Laboratory data

When TiFe (Pm-3m, 298 K) is measured, the formation enthalpy is -45 kJ/mol.